Computed values

At the r2SCAN+rVV10 level, Cs5Lu3Cr2S10 in C2/m shows a maximum magnetic moment on an individual atom of 2.86 Bohr magnetons, a Js of 0.00 T and a min(E_non-FM) − EFM of -2 meV per magnetic atom. According to HSEsol, the (11-20) surface of Ga2BSbAs2 in P3m1 (7.8 Å film) has a theoretical Eg of 1.27 eV. According to r²SCAN, Ir₂Ca₂Ge in No. 71 has a crystal density of 8.75 g/cm^3, a signed distance to the hull of all other phases (positive above) of 73 meV per atom, a cohesive energy of 5.10 eV per atom and a Fermi-level density of states of 0.53 per eV per atom. According to r2SCAN+rVV10, Ti₂NaKO₅ in No. 8 has an εs of 9.9. At the r2SCAN+rVV10, harmonic level, half-Heusler NiYSb shows a highest phonon frequency calculated with r2SCAN of 215 cm^-1, a wavenumber of the largest imaginary mode at the r²SCAN level (written as negative, 0 if absent) of 0 cm^-1, a min. optical phonon freq. at Γ (DFT-r2SCAN, neg. if imag.) of 170 cm^-1, a centroid of the Sb-projected phonon DOS calculated with r2SCAN of 137 cm^-1 and a 1D u_rms(Sb) at 298 K (r2SCAN+rVV10) of 0.069 Å. At the r²SCAN level, BS in No. 87 shows an E_f of -0.43 eV per atom. At the PBE level, FeV₄P₃ in No. 182 shows a crystal density of 5.99 g/cm^3, a signed distance to the hull of all other phases (positive above) of 146 meV per atom, a cohesive energy of 5.32 eV per atom and a Fermi-level density of states of 0.88 per eV per atom. At the PBEsol level, YKS₂ in No. 166 shows a C13 of 25.77 GPa, a C33 of 77.19 GPa, a C44 of 28.65 GPa, a Poisson's ratio (Voigt–Reuss–Hill average) of 0.237, a polycrystalline longitudinal sound velocity of 5.228 km s⁻¹ and an aggregate shear-wave velocity VS of 3.071 km s⁻¹. In experiments on CdO (Fm-3m), the mean surface energy is 0.5 J/m² (rough surface enthalpy from heat of dissolution of powder, heat of solution calorimetry). According to PBEsol, the (0 0 1) surface of B1 CdO (16.5 Å film) has a surface energy γ of 0.68 J/m2. According to r²SCAN, Na₃BSe₃ in No. 176 has an incompressibility of 18 GPa. According to LDA, Heusler InPd₂Lu in No. 225 has a V/N of 17.5 Å3/atom. At the r²SCAN level, PbCa₂H₂ in No. 139 shows a V/N of 19.5 Å3/atom. At the PET-OMAD-S (machine-learned potential) level, AlVB in No. 63 shows a G_Hill of 158.8 GPa, a Hill Young's modulus EH of 368.7 GPa, a Poisson's ratio (Voigt–Reuss–Hill average) of 0.161, a polycrystalline longitudinal sound velocity of 9.251 km s⁻¹, an aggregate shear-wave velocity VS of 5.880 km s⁻¹ and a Debye temperature from elastic wave velocities of 873.6 K. At the r2SCAN+rVV10 level, SnPbF₈ in No. 119 shows a crystal density of 6.49 g/cm^3, a signed distance to the hull of all other phases (positive above) of -1 meV per atom and a cohesive energy of 3.76 eV per atom. According to PBE, Au₃La₂SrSi₃ in No. 187 has a magnetic moment of 0.00 Bohr magnetons per atom. At the PBE level, a (111) film of Ni (about 12 Å thick, with Pd for the outermost Ni) shows a theoretical Eg of 0.00 eV. At the r²SCAN level, rhombohedral Sb in No. 166 (remark: doubtful) shows a density of states N(E) averaged over approximately EF ± 0.2 eV of 0.057 states/eV per atom. According to MACE-MPA-0+D3(BJ) (machine-learned potential), a 2D form of Sn₂S₃Se in No. 8 (1 layer) has a cleavage energy of 0.37 J/m2. According to r²SCAN, Mg2TiO3 in P63/mmc has a crystal density of 4.29 g/cm^3, a signed distance to the hull of all other phases (positive above) of 39 meV per atom and a cohesive energy of 5.65 eV per atom. According to r2SCAN+D4, Cu3I2Cl in Imm2 has a crystal density of 5.51 g/cm^3 and a signed distance to the hull of all other phases (positive above) of 52 meV per atom. Experiment gives YC2 (I4/mmm) a volume of 13.95 Å³/atom (diffraction). According to LDA, alpha-YC₂ has a V/N of 13.0 Å3/atom. At the r2SCAN+D3(BJ) level, AlN (-3% uniaxial strain along [1-100]) shows a conduction-band effective mass of 0.31 m_0. At the r2SCAN+rVV10 level, Li3Si2 in R-3m shows a magnetic moment of 0.00 Bohr magnetons per atom. According to r2SCAN+rVV10, HfBe₂S₄ in No. 164 has a V/N of 18.6 Å3/atom. At the r²SCAN level, Ag₂Rb₂F₉ in No. 8 shows a V/N of 18.0 Å3/atom. At the PBE level, Os₆WTa in No. 194 shows a magnetic moment of 0.00 Bohr magnetons per atom. At the r²SCAN level, Mo₂CuBiO₈ in No. 82 shows an E_f of -1.73 eV per atom. At the r2SCAN+D3(BJ) level, substitutional tin on the bismuth site (Sn_Bi) (4-fold site) in a sheet of Bi₂OS₂ (1 in 8) (remark: doubtful) shows a total spin magnetic moment of the cell of 0.125 Bohr magnetons and a maximum site-projected spin moment of 0.035 Bohr magnetons. According to r2SCAN+rVV10, BeLiPS₄ in No. 112 has a crystal density of 2.24 g/cm^3, a signed distance to the hull of all other phases (positive above) of 51 meV per atom and a cohesive energy of 3.85 eV per atom. At the MACE-MPA-0 (machine-learned potential) level, Ru₃Sr₂BaO₉ in No. 123 shows an incompressibility of 167 GPa. At the PBEsol on HSE06 bands + SOC level, GaScN₂ in No. 166 (+1% biaxial strain in the (0001) plane) (remark: doubtful) shows a direction-averaged μe at room temperature of 256.7 cm2/V·s, an average electron mobility in the strained plane at room temperature of 250.5 cm2/V·s, a μn (300 K, normal to strain plane) of 269.2 cm2/V·s, a μh (300 K, directional average) of 108.2 cm2/V·s, a μp (∥ strained plane, avg., 300 K) of 44.97 cm2/V·s and a hole drift mobility perpendicular to the plane of strain (T = 300 K) of 234.5 cm2/V·s. According to r2SCAN+rVV10, Cu₃Te₄Cl₃ in No. 20 has a crystal density of 4.91 g/cm^3 and a cohesive energy of 3.02 eV per atom.